Calculated properties

TiNbV4 (F-43m) was studied in optB88-vdW, where its density of electronic states g(E) within roughly 0.4 eV on either side of the Fermi level equals 1.596 states/eV per atom.
AlMg4Sc3 (Immm, No. 71) was studied in r²SCAN, where its bare conduction-electron plasma energy Ep equals 3.32 eV, its lowest principal unscreened plasma frequency equals 2.80 eV, its ħω of the lowest plasmon equals 12.45 eV, its plasmonic quality factor −ε1/ε2 at 633 nm equals 0.58, its solar absorptance αs (opaque) equals 36 % and its T_lum (film thickness 10 nm) equals 26 %.
Within r²SCAN+U, MnAlO3 (P-1) is found to have a largest local spin moment inside an integration sphere of 3.28 μB.
MoRh5Ti6 (Cmmm, No. 65) was studied in r²SCAN, where its zz component of the Mo electric-field-gradient tensor in its principal axis system equals -0.16 ×10²¹ V/m², its EFG asymmetry parameter η at the Mo site equals 0.97, its Mo quadrupolar coupling magnitude equals 0.084 MHz and its highest zero-field quadrupole resonance frequency of the Mo nuclei equals 0.022 MHz.
Within HSE06, PuSe3Th2 (P-3m1, No. 164) is found to have a computed VBM–CBM gap of 0.00 eV.
Interstitial Pt in Rb2Pt3S4 (Fmmm) was studied in r²SCAN+rVV10 with HSE06 band edges, where its number of unpaired electrons in the +2 charge state equals 0.00, its number of unpaired electrons in the +1 charge state equals 1 and its number of unpaired electrons in the 0 charge state equals 0.00.
K2PuO4(O2) (C2/m) was studied in r²SCAN, where its saturation magnetization equals 0.14 T.
Au2BaInMg (I-4m2, No. 119) was studied in r²SCAN, where its bandgap calculated with spin–orbit coupling (SOC) equals 0.00 eV.
Al3Ge2RhSc3 (P-62m, No. 189) was studied in r²SCAN, where its average volume of scandium atoms by Bader partitioning equals 11.5 Å^3, its average volume of rhodium atoms by Bader partitioning equals 33.5 Å^3, its average volume of aluminum atoms by Bader partitioning equals 9.5 Å^3 and its average volume of germanium atoms by Bader partitioning equals 29.6 Å^3.
Within PBEsol, the (10-10) surface of Cd6S2Se3Te (P31m) (19.3 Å film) is found to have a computed VBM–CBM gap of 1.15 eV.
FeO24Rh15 (R3, No. 146) was studied in r²SCAN+U, where its computed VBM–CBM gap equals 0.97 eV.
Within MS-B86bl, CoRu4 (Immm, No. 71) is found to have a computed VBM–CBM gap of 0.00 eV.
wurtsalt ZnZrN2 (P3m1) was studied in a hybrid's calculation of manganese's light (HSE06 ΔSCF on r²SCAN+U's structure, scaled to measurement), where its Mn²⁺ emission energy equals 1.761 eV.
Within r²SCAN, Al3FO6Sr2 (P-1, No. 2) is found to have an energy above the convex hull of 0.0 meV/atom, a cohesive energy of 6.14 eV/atom and a density ρ of 3.74 g/cc.
Within SevenNet-l3i5 (machine-learned potential), the (100) surface of HfNbTi2O8 (Cmmm) (9.9 Å film) is found to have a surface energy of 0.79 J/m^2.
Within r²SCAN+D3(BJ)-ATM, Cd3S2Se4Zn3 (P3m1, No. 156) (+1.6% uniaxial strain along [1-100]) is found to have a volume of 24.4 Å3/atom.
Within r²SCAN+rVV10, Mo2O11V2 (R-3m, No. 166) (remark: has imaginary modes; without LO-TO splitting) is found to have a top zone-centre optical mode of 1028 cm^-1.
Within v2-sregTM, a (110)-oriented Co2SnZr2 surface (Cmmm, No. 65) (7.4 Å film) is found to have an E_vac − EF of 3.63 eV.
Within HSE06+BSE, Cs2H4Pd (P4_2/mnm, No. 136) (+2.4% uniaxial strain along [001]) is found to have a lowest bright exciton energy of 3.040 eV.
Within r²SCAN, SrLaAl (P63/mmc) is found to have a plasma frequency ωp of 1.23 eV, a r.m.s. Fermi speed of 3.04 ×10⁵ m/s, a figure of merit ρ0λ of 106 ×10⁻¹⁶ Ω m², an ωp,min of 1.17 eV, an ωp,max of 1.36 eV and a ρ0λ along the best axis of 78.6 ×10⁻¹⁶ Ω m².
Within r²SCAN+rVV10, a (20-1)-oriented Se5Te surface (C2, No. 5) (terminated by a half layer of Se, with Se and Se beneath, from the bulk band edges) is found to have a surface ionisation energy of 5.18 eV.
Within r²SCAN+rVV10, ZrF4 (Ccce) is found to have a zz component of the Zr electric-field-gradient tensor in its principal axis system of 9.79 ×10²¹ V/m², an EFG asymmetry parameter η at the Zr site of 0.16, a Zr quadrupolar coupling magnitude of 41.6 MHz, a highest zero-field quadrupole resonance frequency of the Zr nuclei of 12.4 MHz, a zz component of the F electric-field-gradient tensor in its principal axis system of 6.95 ×10²¹ V/m² and an EFG asymmetry parameter η at the F site of 0.82.
Within r²SCAN, ZnSnGe2O6 (C2/c) (at 300 K) is found to have a frequency at which the normalised accumulated lattice thermal conductivity reaches 50% of 73 cm^-1 and a frequency at which the normalised accumulated lattice thermal conductivity reaches 90% of 348 cm^-1.
BrCl5GaGeK (P1, No. 1) was studied in HSE06, where its computed lowest direct bandgap equals 4.022 eV.